DFT results

1. ZnCr2O4 (Fd-3m): r2SCAN0 spin contribution to the Cr magnetic moment 2.47 Bohr magnetons
2. chromium silicide Cr₅Si₃ (I4/mcm, #140): BLYP spin contribution to the Cr magnetic moment 0.00 Bohr magnetons, spin contribution to the Si magnetic moment 0.00 Bohr magnetons
3. spinel Cr₂HgS₄: B3LYP spin contribution to the Cr magnetic moment 2.87 Bohr magnetons [experimental value: ordered moment 2.7 μB (for Cr, give or take 0.1, at 1.5 K, by neutron diffraction, on a powder)]